Calculated properties

monoclinic InGe2 in C2/m
functional: r²SCAN
atomic volume: 21.3 Å³ per atom

monoclinic Nd2Be2O5 in C2/c
functional: r²SCAN
atomic volume: 11.0 Å³ per atom

tetragonal BaSrSeF2 in P4mm
functional: r2SCAN+rVV10
atomic volume: 26.1 Å³ per atom

K4GaBr5 in I4
functional: WC
atomic volume: 34.4 Å³ per atom

monoclinic C6H4N2O4 in P21/c, at p = 1.5 GPa
functional: r2SCAN+D3(BJ)
atomic volume: 9.4 Å³ per atom
observed: C6H4N2O4 (P21/c) at ambient pressure: volume 10.42 Å³/atom (diffraction)

tetragonal ZrNi4P2 in P42/mnm
functional: r²SCAN
atomic volume: 12.0 Å³ per atom

half-Heusler HfCoSb in F-43m
functional: PBE+U
atomic volume: 18.6 Å³ per atom

monoclinic Sr2CaPt3Si6 in C2/m
functional: TM
atomic volume: 19.7 Å³ per atom

Pb2Zn2STe2Se in Pm
functional: LDA
atomic volume: 27.3 Å³ per atom

tetragonal MgMnIr4Ga2 in P4/mmm
functional: r²SCAN
atomic volume: 13.9 Å³ per atom

orthorhombic Ni3NbO6 in Pbcn
functional: r2SCAN+U
atomic volume: 10.4 Å³ per atom

Rb3NaIr2O8 in C2/m
functional: r²SCAN
atomic volume: 18.2 Å³ per atom

rhombohedral Sc2Mg2Pd3 in R-3m
functional: r²SCAN
atomic volume: 18.7 Å³ per atom

tetragonal Ge3Se4 in I-42m
functional: r2SCAN+rVV10
atomic volume: 21.8 Å³ per atom

C17H16AgClN2 in P-1
functional: r2SCAN+rVV10
atomic volume: 10.0 Å³ per atom

orthorhombic Ba2Pt5Ge4 in Cmce
functional: r²SCAN
atomic volume: 21.3 Å³ per atom

ε-FeSi-type nickel monosilicide
functional: HSEsol
atomic volume: 10.9 Å³ per atom
observed: NiSi (Pnma): volume 12.10 Å³/atom (diffraction)

monoclinic Ag2Zn2Ga7 in C2/c
functional: r²SCAN
atomic volume: 18.1 Å³ per atom

GaSbS2 in P2/c
functional: HSE06
atomic volume: 21.7 Å³ per atom

chalcopyrite copper gallium telluride
functional: PBEsol+U
atomic volume: 26.9 Å³ per atom

hexagonal Hf2AgN in P63/mmc
functional: PBEsol
atomic volume: 15.7 Å³ per atom

monoclinic C6H2Cl3I in P21/c
functional: r2SCAN+rVV10
atomic volume: 16.8 Å³ per atom
observed: volume 17.20 Å³/atom (90 K, diffraction)

LaY0.625In0.375O3 in Pnma, randomly substituted solid solution
functional: r²SCAN
atomic volume: 14.8 Å³ per atom

monoclinic In3BN2P2 in Pm
functional: r²SCAN
atomic volume: 16.8 Å³ per atom